First-principles data

At the PBEsol with spin–orbit coupling level, TaSnS2 in P6_3/mmc shows a λep of 0.51, a relative contribution of the three lowest phonon branches to λ of 31 %, a superconducting critical temperature Tc of 0.92 K, an anisotropic superconducting transition temperature of 1.4 K, a McMillan superconducting critical temperature of 1.1 K and an Allen-Dynes superconducting critical temperature of 1.1 K. When it is measured, the electron–phonon coupling constant is 0.66 (by McMillan's formula, McMillan formula from Tc and Debye temperature) and the superconducting temperature is 3 K (by electrical resistivity, on a single crystal). According to r2SCAN, Pd4CaSi2 in P4_2/mnm has a λep of 0.39, a relative contribution of the three lowest phonon branches to λ of 15 %, a superconducting critical temperature Tc of 0.25 K, an anisotropic superconducting transition temperature of 0.27 K, a McMillan superconducting critical temperature of 0.30 K and an Allen-Dynes superconducting critical temperature of 0.30 K. At the r2SCAN level, Ca3Al2Ge2 in Immm shows a λep of 0.28, a relative contribution of the three lowest phonon branches to λ of 16 %, a superconducting critical temperature Tc of 0.00 K, an anisotropic superconducting transition temperature of 0.00 K, an electronic heat capacity coefficient renormalised by electron-phonon coupling of 5.1 mJ/(K² mol of formula units) and a N(EF) for both spins of 0.24 per eV per atom. According to PBEsol with spin–orbit coupling, Sc6Te2S in C2/m has a λep of 0.29, a relative contribution of the three lowest phonon branches to λ of 22 %, a superconducting critical temperature Tc of 0.00 K, an anisotropic superconducting transition temperature of 0.00 K, an electronic heat capacity coefficient renormalised by electron-phonon coupling of 18 mJ/(K² mol of formula units) and a N(EF) for both spins of 0.66 per eV per atom. At the r2SCAN level, antiperovskite InTi3C shows a λep of 0.29, a relative contribution of the three lowest phonon branches to λ of 35 %, a superconducting critical temperature Tc of 0.00 K, an anisotropic superconducting transition temperature of 0.00 K, an electronic heat capacity coefficient renormalised by electron-phonon coupling of 9.4 mJ/(K² mol of formula units) and a N(EF) for both spins of 0.62 per eV per atom. At the PBEsol with spin–orbit coupling level, IrSrGe3 in I4mm shows a λep of 0.40, a relative contribution of the three lowest phonon branches to λ of 33 %, a superconducting critical temperature Tc of 0.23 K, an anisotropic superconducting transition temperature of 0.24 K, a McMillan superconducting critical temperature of 0.27 K and an Allen-Dynes superconducting critical temperature of 0.27 K. According to PBEsol with spin–orbit coupling, Au6La2Si3 in P-62m has a λep of 0.50, a relative contribution of the three lowest phonon branches to λ of 29 %, a superconducting critical temperature Tc of 0.62 K, an anisotropic superconducting transition temperature of 0.61 K, a McMillan superconducting critical temperature of 0.80 K and an Allen-Dynes superconducting critical temperature of 0.81 K. According to r2SCAN, YCu4Al in Cmmm has a λep of 0.33, a relative contribution of the three lowest phonon branches to λ of 30 %, a superconducting critical temperature Tc of 0.00 K, an anisotropic superconducting transition temperature of 0.00 K, an electronic heat capacity coefficient renormalised by electron-phonon coupling of 8.7 mJ/(K² mol of formula units) and a N(EF) for both spins of 0.46 per eV per atom.